With DFT-PBEsol, we obtain for Lu (lutecium) (P63/mmc, #194) (uniaxially strained by +1% along [0001]) an intrinsic resistivity at 300 K of 40.9 micro-ohm cm. Measurements on unstrained Lu (P63/mmc) find a resistivity of 58.2 μΩ cm (polycrystal, 295 K, handbook value).